Simulation summary

compound & space group & theory & result & experimental value \\
\hline
rhombohedral Hg3CdSeTe3 & R3m & PET-MAD-S 1.6 (machine-learned potential) & elastic stiffness c44 8.48 GPa; polycrystalline Poisson's ratio ν (Hill average) 0.372; polycrystalline P-wave velocity 2.770 km s⁻¹; S-wave velocity of the polycrystalline material 1.249 km s⁻¹; Debye temperature (elastic) 129.6 K & - \\
cubic AlSc3 & Pm-3m & LDA & elastic stiffness c44 54.55 GPa; polycrystalline Poisson's ratio ν (Hill average) 0.229; polycrystalline P-wave velocity 6.221 km s⁻¹; S-wave velocity of the polycrystalline material 3.687 km s⁻¹; Debye temperature (elastic) 447.2 K & - \\
tetragonal BiBa2KO & P4/mmm & MACE-MPA-0 (machine-learned potential) & elastic stiffness c44 20.00 GPa; polycrystalline Poisson's ratio ν (Hill average) 0.265; polycrystalline P-wave velocity 3.457 km s⁻¹; S-wave velocity of the polycrystalline material 1.955 km s⁻¹; Debye temperature (elastic) 202.9 K & - \\
Sn6SSeTe4 & P-3m1 & MACE-MPA-0 (machine-learned potential) & elastic stiffness c44 32.69 GPa; polycrystalline Poisson's ratio ν (Hill average) 0.288; polycrystalline P-wave velocity 3.358 km s⁻¹; S-wave velocity of the polycrystalline material 1.831 km s⁻¹; Debye temperature (elastic) 194.7 K & - \\
trigonal GaIn2Se2S & P3m1 & SevenNet-l3i5+D3(BJ) (machine-learned potential) & elastic stiffness c44 6.50 GPa; polycrystalline Poisson's ratio ν (Hill average) 0.329 & - \\
cubic SnRhMnTi & F-43m & HSE06 & elastic stiffness c44 133.2 GPa; polycrystalline Poisson's ratio ν (Hill average) 0.249; polycrystalline P-wave velocity 6.291 km s⁻¹; S-wave velocity of the polycrystalline material 3.639 km s⁻¹; Debye temperature (elastic) 492.0 K & - \\
rhombohedral Hf4Ca3SrSb8 & R-3m & PET-OMat-S (machine-learned potential) & elastic stiffness c44 44.19 GPa; ω_max(Γ) of the simulation cell 182.2 cm⁻¹; mixing enthalpy with respect to R-3m CaHfSb2 and R-3m SrHfSb2 4.349 meV/atom; polycrystalline Poisson's ratio ν (Hill average) 0.294; polycrystalline P-wave velocity 3.656 km s⁻¹; S-wave velocity of the polycrystalline material 1.975 km s⁻¹ & - \\
PdSn2 & Fm-3m & HSE06 & elastic stiffness c44 23.51 GPa; polycrystalline Poisson's ratio ν (Hill average) 0.378; polycrystalline P-wave velocity 3.810 km s⁻¹; S-wave velocity of the polycrystalline material 1.688 km s⁻¹; Debye temperature (elastic) 200.8 K & PdSn2 (tetragonal, I41/acd): Debye temperature 172.2 K (calorimetric, low-temperature heat capacity) \\